Fe₈O₂₇Sr₁₂ (P1̄, triclinic); r²SCAN+U; elastic stiffness C11: 221 GPa; elastic stiffness C12: 87.5 GPa; elastic stiffness C13: 86.3 GPa; elastic stiffness C22: 228 GPa; elastic stiffness C23: 84.7 GPa; elastic stiffness C33: 228 GPa
Ni2Si (P4/nmm); r2SCAN; CIELAB lightness L*: 79; color coordinate a*: 1; CIE 1976 b* coordinate: 0.00; chroma in the CIE L*a*b* colour space: 1
AuS₂SeSn₄ (P2/m, monoclinic); r2SCAN; D(EF): 0.29 per eV per atom
AgFeSb₆ (C2/m, monoclinic); r²SCAN+rVV10; ωp: 2.26 eV; root-mean-square Fermi velocity: 4.06 ×10⁵ m/s; λ × ρ0: 42.9 ×10⁻¹⁶ Ω m²; minimum unscreened plasma frequency: 2.16 eV; plasma frequency along the direction where it is highest: 2.42 eV; electrical resistivity times electron mean free path (ρ·λ) for transport along the best axis: 36.5 ×10⁻¹⁶ Ω m²
Mg2ZnTe3 (Cc), Zn vacancy, in the growth that favours it most; r²SCAN+rVV10 with HSE06 band edges; energy of formation for net charge +3 with the electron chemical potential at the VBM: 1.81 eV; energy of formation for net charge -1 with the electron chemical potential at the VBM: 2.66 eV; energy of formation for net charge -2 with the electron chemical potential at the VBM: 3.97 eV
InSe₃Sn (P1̄, triclinic), p-type carriers; HSE06 + SOC; thermopower at 300 K for a doping level of 1e+18 cm⁻³: 3 uV/K; thermopower at 300 K for a doping level of 1e+19 cm⁻³: 3 uV/K; thermopower at 300 K for a doping level of 1e+20 cm⁻³: 2 uV/K; thermopower at 300 K for a doping level of 1e+21 cm⁻³: 4 uV/K
TiPtP (Pnma); r2SCAN; electric field gradient Vzz at Ti: -3.36 ×10²¹ V/m²; Ti quadrupolar asymmetry parameter ηQ: 0.65; magnitude of CQ(Ti): 20.1 MHz; highest Ti NQR frequency: 4.11 MHz; electric field gradient Vzz at P: -3.16 ×10²¹ V/m²; P quadrupolar asymmetry parameter ηQ: 0.90
MnP-type tungsten monophosphide (Pnma, orthorhombic), +4.5% biaxial strain in the (001) plane, other dimensions held; r2SCAN; lowest zone-center optical phonon frequency (negative if imaginary): 103.7 cm⁻¹
La₂NiPb₃Pt₂Yb (Amm2, orthorhombic); r2SCAN; number of electrons in occupied 6s states per Pb atom: 1.5; EF-referenced center of mass of the occupied Pb 6s partial DOS: -8.84 eV; number of electrons in occupied 6p states per Pb atom: 2.7; EF-referenced center of mass of the occupied Pb 6p partial DOS: -2.61 eV
OsSiZr (Pnma, orthorhombic); r2SCAN; calculated Eg^SOC: 0.00 eV [expt.: band gap 0 eV (a metal, no gap)]
CAS2 (CaAl₂Si₂O₈) (P3̄c1, trigonal); r2SCAN; energy above the convex hull: 1 meV/atom; atomization energy per atom: 6.43 eV atom⁻¹; crystal density: 2.77 g/cc [expt.: CaAl2Si2O8 (anorthite, P-1): density 2.765 g/cm³ (X-ray)]
YAgSeS (P21); r2SCAN; F_vib including zero-point energy at 50 K: 25 meV/atom; F_vib including zero-point energy at 100 K: 20 meV/atom; F_vib including zero-point energy at 200 K: -4 meV/atom; F_vib including zero-point energy at 298 K: -40 meV/atom; F_vib including zero-point energy at 600 K: -191 meV/atom; F_vib including zero-point energy at 1000 K: -451 meV/atom